Calculated properties

Q: What does r2SCAN meta-GGA give for NbScMg$_2$O$_6$ (R3) (remark: signs depend on the cell's orientation)?
A: The piezo constant e11 is -0.10 C m⁻², the piezo constant e14 is 0.19 C m⁻², the piezo constant e15 is 1.05 C m⁻², the piezo constant e22 is 0.47 C m⁻², the piezo constant e31 is -0.08 C m⁻² and the piezo constant e33 is 0.45 C m⁻².

Q: What does HSE06+D3 give for CoCuBi$_2$O$_6$ (P1)?
A: The formation energy is -0.99 eV atom⁻¹.

Q: What does vdW-DF3-opt1 give for SnSrP$_2$O$_8$ (P$\bar{3}$)?
A: The cell volume per atom is 12.6 Å3/atom.
Experimentally, SnSrP2O8 (C2/c) has a volume of 13.23 Å³/atom (293 K, diffraction).

Q: What does r2SCAN meta-GGA give for SnCo$_2$Sc (I4/mmm)?
A: The formation energy is -0.33 eV atom⁻¹.